DFT results

Compound & Space group & System & Theory & Remark & Result & experimental value \\
\hline
triclinic C$_{15}$H$_{12}$N$_4$S & #2 & - & r²SCAN+rVV10 & - & calculated least direct gap 2.54 eV & - \\
monoclinic ZrO$_2$ & - & C$_{\mathrm{O}}$, 4e site at (0.43, 0.17, 0.66), most favorable growth conditions for the defect & r²SCAN with HSE06 band edges & further charges may be stable & formation energy with Fermi level at valence band top (charge +4) -6.79 eV; formation energy with Fermi level at valence band top (charge +3) -4.40 eV; formation energy with Fermi level at valence band top (charge +2) -1.40 eV; formation energy with Fermi level at valence band top (charge +1) 1.50 eV; formation energy with Fermi level at valence band top (charge 0) 4.66 eV; formation energy with Fermi level at valence band top (charge -1) 7.62 eV & - \\
orthorhombic Pd$_2$RuTe$_2$ & #72 & - & r²SCAN & - & electrons per atom (filled shells, Te 5p) 4.0; band centre from the Fermi level (filled shells, Te 5p) -4.38 eV & - \\
hexagonal ZrPtAl & #189 & - & r²SCAN & - & states at Fermi level with spin-orbit coupling 0.63 per eV per atom; cohesive energy with spin-orbit coupling 5.92 eV/atom & - \\
orthorhombic GaAl$_5$P$_6$ & #21 & - & r²SCAN & - & lowest optical phonon at the zone centre (negative if imaginary) 120.2 cm⁻¹; mean lattice thermal conductivity at 300 K 47.73 W/(m K); mean lattice thermal conductivity at 300 K with a single isotope of each element 48.69 W/(m K) & - \\
MoRuRhPt & Pmmm & - & GGA-PBEsol & - & lowest optical phonon at the zone centre (negative if imaginary) 94.76 cm⁻¹; electron-phonon coupling constant λ 0.591; electrons' mean free path at 300 K 4.191 nm & - \\
orthorhombic YCoCu & #74 & double counting: fixed, bands: r2scan, kelvin: 600, wavelength: 5000 & r²SCAN+DMFT at 600 K with a fixed double counting, paramagnetic, from the conductivity under 0.5 eV & - & plasma energy of the conductivity under 0.5 eV by DMFT 4.29 eV & - \\
Ga4AlSb5 & R3m & Ga on Al's site, in the growth that favours it most & r²SCAN+rVV10 with HSE06 band edges & - & formation energy with Fermi level at valence band top (charge 0) -0.02 eV & - \\
orthorhombic La$_3$Sb$_2$Se & #71 & - & r²SCAN+rVV10 & - & states at Fermi level with spin-orbit coupling 0.34 per eV per atom & - \\
triclinic AgMo$_3$O$_4$(PO$_4$)$_3$ & #2 & - & r²SCAN+U & - & electrons per atom (filled shells, Ag 4d) 9.9; band centre from the valence band top (filled shells, Ag 4d) -1.09 eV; electrons per atom (filled shells, Mo 4d) 3.5; band centre from the valence band top (filled shells, Mo 4d) -4.94 eV; electrons per atom (filled shells, P 3p) 1.0; band centre from the valence band top (filled shells, P 3p) -6.37 eV & - \\
Sn2S2SeTe & P3m1 & on the lattice of Zr2S2SeTe & r²SCAN+rVV10 & - & lowest optical phonon at the zone centre (negative if imaginary) 24.11 cm⁻¹ & - \\
tetragonal Cr$_2$TeO$_6$ & #136 & - & HSE & - & volume 10 Å³/atom & volume = 10.35 Å³/atom (diffraction) \\
hexagonal AlN(0001)A contacted by hexagonal Ti$_2$GaC(0001) & - & - & r²SCAN+rVV10 with HSE06 band edges & this method failed a lab check: a barrier's change between two metals on one substrate & electron barrier 2.91 eV; hole barrier 2.74 eV & - \\
trigonal SrCa$_2$As$_2$ & #164 & holes in the valence band & r²SCAN+SOC & - & Seebeck coefficient at 600 K (doping 1e+18 per cm³) 644 μV/K; Seebeck coefficient at 600 K (doping 1e+19 per cm³) 446 μV/K; Seebeck coefficient at 600 K (doping 1e+20 per cm³) 257 μV/K; Seebeck coefficient at 600 K (doping 1e+21 per cm³) 120 μV/K & - \\
monoclinic Ge$_3$AsP$_2$ & #12 & - & r²SCAN+rVV10 and r²SCAN & - & electron Frohlich coupling 0.082; electron polaron binding 2.8 meV; electron polaron mass 0.40 m_e; hole Frohlich coupling 0.109; hole polaron binding 3.7 meV; hole polaron mass 0.37 m_e & - \\
matsubaraite (Sr$_4$Ti$_5$Si$_4$O$_{22}$) & #12 & electrons as charge carriers & r²SCAN+SOC & - & Seebeck coefficient at 900 K (doping 1e+18 per cm³) -622 μV/K; Seebeck coefficient at 900 K (doping 1e+19 per cm³) -424 μV/K; Seebeck coefficient at 900 K (doping 1e+20 per cm³) -226 μV/K; Seebeck coefficient at 900 K (doping 1e+21 per cm³) -57 μV/K & - \\
rhombohedral HfZrGe$_2$ & #166 & - & r²SCAN & - & states at the Fermi level 0.21 per eV per atom & - \\
orthorhombic Ca$_4$In$_3$Si & #25 & - & r²SCAN & - & colour CIELAB (L*) 77; colour CIELAB (a*) -1; colour CIELAB (b*) 8; colour CIELAB (C*) 8 & - \\
rhombohedral ScInAl$_2$N$_4$ & #160 & - & r²SCAN & - & volume 10 Å³/atom & - \\
tetragonal V$_3$MnRu$_2$ & #123 & - & r²SCAN & metallic, and in good metals electrons carry most of the heat & bulk over shear modulus 1.70; longitudinal sound speed 5.97 km/s; transverse sound speed 3.43 km/s; mean sound speed 3.81 km/s; Debye temperature 478 K; minimum lattice thermal conductivity 1.3 W/(m K) & - \\
rhombohedral CdSe & #160 & ε_[1$\bar{1}$00] = -3%, uniaxial & Stillinger-Weber (force field) & - & volume 27 Å³/atom & unstrained CdSe (P63mc): volume = 28.05 Å³/atom (diffraction) \\
TiSi2C3 & P3m1 & (11-20) surface, 9.4 Å film & r²SCAN & - & surface ionization energy 4.8 eV & - \\
tetragonal Y$_4$Ag$_3$Sn & #139 & - & r²SCAN & - & reflectance (450 nm) 39 %; reflectance (550 nm) 47 %; reflectance (633 nm) 50 %; reflectance (650 nm) 51 % & - \\
hexagonal ZnC & #194 & - & r²SCAN+rVV10 & - & plasma frequency 6.09 eV; rms Fermi velocity 11.6 ×10⁵ m/s; resistivity times mean free path 16.1 ×10⁻¹⁶ Ω m²; lowest plasma frequency 1.11 eV; highest plasma frequency 7.42 eV; resistivity times mean free path along best axis 10.9 ×10⁻¹⁶ Ω m² & - \\